Calculated properties

C2H10K4N2OPbSe4 (P-1, triclinic) by r²SCAN+rVV10 => occupation n_3p per K atom 6.0, K 3p-band center vs. VBM (occupied states) -13.00 eV, occupation n_6s per Pb atom 1.4, Pb 6s-band center vs. VBM (occupied states) -8.04 eV, occupation n_6p per Pb atom 2.0, Pb 6p-band center vs. VBM (occupied states) -3.63 eV
HgTe (F-43m), -1.5% biaxial strain in the (001) plane by DFT (PBEsol) => strain-induced change in total energy 2.025 meV atom⁻¹, half-trace of the in-plane stress tensor (compression negative) -0.593 GPa
La(SeO4)F (C2/m, monoclinic) by DFT (r2SCAN) => electron density-of-states effective mass 3.0 mₑ, 300 K effective density of conduction-band states NC 1.3e+20 cm⁻³, spacing of the two lowest CBs 0.43 eV, valence-band hole effective mass 7.7 mₑ, hole DOS mass mdh 9.4 mₑ, effective density of states in the valence band at room temperature 7.2e+20 cm⁻³
CO2 (Fm-3m, cubic), under an applied pressure of 4 GPa by r²SCAN+rVV10 => density of states N(E) averaged over approximately EF ± 0.2 eV 0.598 states/eV per atom, ⟨vF⟩ 4.195 10⁵ m/s, relative enthalpy ΔH vs. the P42/mnm polymorph 3569 meV atom⁻¹
zincblende SrO by PBEsol+D3 => atomic volume 20.9 Å^3/atom [expt.: SrO (Fm-3m): volume 17.18 Å³/atom (diffraction)]
BaGaON (Pca2_1, orthorhombic) by r²SCAN shifted to the HSE06 gap => refractive index at 589 nm for light polarized along a 2.13, index of refraction along b at a wavelength of 589 nm 2.22, refractive index n in the crystallographic c direction at λ = 589 nm 2.15
CdSiSbAs (I2_12_12_1, orthorhombic) by DFT (r2SCAN) => atomic volume 27.1 Å^3/atom
Hg2SO4 (P2/c, monoclinic), n-type conduction by r²SCAN+SOC => thermopower S with 1e+18 carriers/cm³ at room temperature -389 μV K⁻¹, thermopower S with 1e+19 carriers/cm³ at room temperature -200 μV K⁻¹, thermopower S with 1e+20 carriers/cm³ at room temperature -62 μV K⁻¹
LaIr2Ga9 (P6/mmm) by DFT (r2SCAN) => modulus of elasticity in shear 28.9 GPa, Young's modulus of elasticity 78.9 GPa, transverse contraction ratio 0.37, ρ 8.63 g/cm^3, bulk modulus under hydrostatic loading 94.0 GPa, universal anisotropy factor AU 2.0
HfS2 (R-3m, rhombohedral) by r²SCAN+rVV10 (remark: without LO-TO splitting) => top zone-centre optical mode 334 cm^-1 [expt.: HfS2 (P-3m1): highest zone-centre phonon 336 cm⁻¹ (single crystal, Raman scattering)]
TiSnGeO6 (P-31c, trigonal), temperature: 300 K by DFT (r2SCAN) => frequency at 50% cumulative lattice thermal conductivity for 100 nm grains 113 cm^-1, frequency at 90% cumulative lattice thermal conductivity for 100 nm grains 273 cm^-1
Cs2OsO2Cl4 (C2/m) by hybrid DFT (HSE06) => ΔHf -1.35 eV/atom
Cs4Au2HI (Cmcm, orthorhombic) by r²SCAN+rVV10 => occupation n_5p per Cs atom 6.0, Cs 5p-band center vs. VBM (occupied states) -8.52 eV, occupation n_5d per Au atom 9.9, Au 5d-band center vs. VBM (occupied states) -2.18 eV, occupation n_1s per H atom 1.6, H 1s-band center vs. VBM (occupied states) -0.25 eV
ordered Cs1.5Li1.5Sb (R-3m, rhombohedral) by MACE-MPA-0 (machine-learned potential) (remark: without LO-TO splitting) => top zone-centre optical mode 466 cm^-1
CePaCo2P2 (P-3m1) by DFT (r2SCAN) => (ρλ)_max (worst transport axis) 64.2 ×10⁻¹⁶ Ω m²
TiRuPtAl (I-4m2) by DFT (LDA) => calculated energy band gap 0.00 eV
β-Si3N4 (P63/m), C on Si's site next to O on N's site by DFT (r2SCAN) (remark: some electrons of C_Si–O_N(-3) may be the host's own) => (2-/3-) charge transition level above the VBM 4.42 eV
CsBiO2 (C2/c) by DFT (r2SCAN) => dimensionless Fröhlich coupling strength for electrons 3.57, polaron binding energy for electrons 138 meV, e⁻ polaron eff. mass 2.1 mₑ, hole polaron coupling constant (Froehlich alpha) 6.80, effective longitudinal optical phonon frequency 37 meV
Ba4Sn3MoO12 (I4/mmm, tetragonal) by r²SCAN+U => unsigned on-site spin magnetic moment (Mo, w/ SOC) 1.12 μ_B
stannite CuZn2InS4 (I-42m, tetragonal), indium monovacancy (VIn) by r²SCAN with HSE06 band edges => (0/1-) charge transition level above the VBM 0.32 eV, (0/1-) charge transition level below the CBM 1.72 eV, (1-/2-) charge transition level above the VBM 1.25 eV, (1-/2-) charge transition level below the CBM 0.79 eV, (2-/3-) charge transition level above the VBM 1.74 eV, (2-/3-) charge transition level below the CBM 0.30 eV
KB2TaO6 (R-3) by r²SCAN+D3(BJ) => ε∞ (isotropic average) 3.175, polarization-averaged long-wavelength refractive index 1.782, extraordinary minus ordinary refractive index -0.262
Mg8NiIn2 (Immm, orthorhombic) by DFT (r2SCAN) => nearest-neighbour bond length d(Mg–Ni) 2.52 Å, nearest-neighbour bond length d(Mg–In) 3.00 Å, shortest Mg–Mg bond length 3.04 Å
AgAlSeS (Cc) by DFT (r2SCAN) (remark: signs depend on the cell's orientation) => ionic contribution to the clamped EO tensor element r51 1.07 pm/V, ionic contribution to the clamped EO tensor element r42 -1.09 pm/V, ionic contribution to the clamped EO tensor element r13 1.05 pm/V, ionic contribution to the clamped EO tensor element r23 -0.95 pm/V, ionic contribution to the clamped EO tensor element r53 0.05 pm/V, ionic contribution to the clamped EO tensor element r31 -0.07 pm/V
WRu4Al3 (I4/mmm) by DFT (r2SCAN) => bulk modulus K 252 GPa